Calculated properties

ω-titanium (Ti), at a pressure of 3 GPa / PET-OMAD-S (machine-learned potential) / lowest zone-center optical phonon frequency (negative if imaginary): 127.2 cm^-1 / mean linear thermal expansivity at 300 K: 9.965 ppm/K / α⊥c(300 K): 6.489 ppm/K / linear thermal expansion coefficient parallel to the c axis at 300 K: 16.92 ppm/K / Grüneisen parameter at 300 K: 1.518 / constant-pressure heat capacity at 300 K: 23.46 J/(mol K); vs lab value: Ti (P6/mmm) at ambient pressure: linear thermal expansion coefficient 8.36 10⁻⁶/K (polycrystal, 300 K, X-ray diffraction), linear thermal expansion coefficient 8.44 10⁻⁶/K (polycrystal, in the basal plane, 300 K, X-ray diffraction), linear thermal expansion coefficient 8.25 10⁻⁶/K (polycrystal, along c, 300 K, X-ray diffraction); Ti (P63/mmc) at ambient pressure: Grüneisen parameter 1.18 (at normal volume (V/V0 = 1)), heat capacity 25 J/(mol K) (at STP)
cubic perovskite CsCaF3 in Pm-3m / PET-OMAD-S (machine-learned potential) / lowest zone-center optical phonon frequency (negative if imaginary): 83.69 cm^-1 / mean linear thermal expansivity at 300 K: 18.60 ppm/K / Grüneisen parameter at 300 K: 1.400 / constant-pressure heat capacity at 300 K: 117.25 J/(mol K) / entropy at 298.15 K: 170.65 J/(mol K)
Li₂PtAl in #216 / DFT (PBEsol) / lowest zone-center optical phonon frequency (negative if imaginary): 210.5 cm^-1 / mean linear thermal expansivity at 300 K: 14.24 ppm/K / Grüneisen parameter at 300 K: 1.489 / constant-pressure heat capacity at 300 K: 86.92 J/(mol K) / entropy at 298.15 K: 99.68 J/(mol K)
SrAg₂Si₂ in #139 / PET-OMAD-S (machine-learned potential) / lowest zone-center optical phonon frequency (negative if imaginary): 87.57 cm^-1 / mean linear thermal expansivity at 300 K: 16.02 ppm/K / Grüneisen parameter at 300 K: 1.867 / constant-pressure heat capacity at 300 K: 119.85 J/(mol K) / entropy at 298.15 K: 175.40 J/(mol K)
NaSn in P4/mmm / DFT (PBEsol) / lowest zone-center optical phonon frequency (negative if imaginary): 113.4 cm^-1 / mean linear thermal expansivity at 300 K: 30.13 ppm/K / α⊥c(300 K): 30.81 ppm/K / linear thermal expansion coefficient parallel to the c axis at 300 K: 28.76 ppm/K / Grüneisen parameter at 300 K: 1.829 / constant-pressure heat capacity at 300 K: 51.60 J/(mol K)
NaAg₂ in #227 / DFT (PBEsol) / lowest zone-center optical phonon frequency (negative if imaginary): 64.58 cm^-1 / mean linear thermal expansivity at 300 K: 19.42 ppm/K / Grüneisen parameter at 300 K: 1.689 / constant-pressure heat capacity at 300 K: 75.36 J/(mol K) / entropy at 298.15 K: 125.19 J/(mol K)
RuSe2 in Pnnm / PET-OMAD-S (machine-learned potential) / lowest zone-center optical phonon frequency (negative if imaginary): 119.9 cm^-1 / mean linear thermal expansivity at 300 K: 8.431 ppm/K / Grüneisen parameter at 300 K: 1.586 / constant-pressure heat capacity at 300 K: 69.99 J/(mol K) / entropy at 298.15 K: 85.50 J/(mol K); vs lab value: RuSe2 (Pa-3): linear thermal expansion coefficient 8.87 10⁻⁶/K (powder, 298 K, X-ray diffraction), heat capacity 17.265 cal/(mol K) (298 K); RuSe2 (pyrite type, Pa-3): standard entropy 81.6 J/(mol K) (298 K)
Cd₂HgS₃ in #156 / DFT (PBEsol) / lowest zone-center optical phonon frequency (negative if imaginary): 28.31 cm^-1 / mean linear thermal expansivity at 300 K: 2.849 ppm/K / Grüneisen parameter at 300 K: 0.339 / constant-pressure heat capacity at 300 K: 139.62 J/(mol K) / entropy at 298.15 K: 232.98 J/(mol K)
ZrPtSi in #216 / PET-OMAD-S (machine-learned potential) / lowest zone-center optical phonon frequency (negative if imaginary): 211.2 cm^-1 / mean linear thermal expansivity at 300 K: 6.424 ppm/K / Grüneisen parameter at 300 K: 1.499 / constant-pressure heat capacity at 300 K: 69.12 J/(mol K) / entropy at 298.15 K: 89.46 J/(mol K)
MgGeAs₂ (magnesium germanium diarsenide) in #122 / PET-OMAD-S (machine-learned potential) / lowest zone-center optical phonon frequency (negative if imaginary): 60.95 cm^-1 / mean linear thermal expansivity at 300 K: 5.483 ppm/K / Grüneisen parameter at 300 K: 0.575 / constant-pressure heat capacity at 300 K: 92.64 J/(mol K) / entropy at 298.15 K: 133.88 J/(mol K)
TiCu2Al in Fm-3m, at 4 GPa / DFT (PBEsol) / lowest zone-center optical phonon frequency (negative if imaginary): 154.3 cm^-1 / mean linear thermal expansivity at 300 K: 10.03 ppm/K / Grüneisen parameter at 300 K: 1.680 / constant-pressure heat capacity at 300 K: 93.56 J/(mol K) / entropy at 298.15 K: 117.28 J/(mol K)
TaWN in P4/nmm / PET-OMAD-S (machine-learned potential) / lowest zone-center optical phonon frequency (negative if imaginary): 108.3 cm^-1 / mean linear thermal expansivity at 300 K: 4.563 ppm/K / Grüneisen parameter at 300 K: 1.567 / constant-pressure heat capacity at 300 K: 62.49 J/(mol K) / entropy at 298.15 K: 72.84 J/(mol K)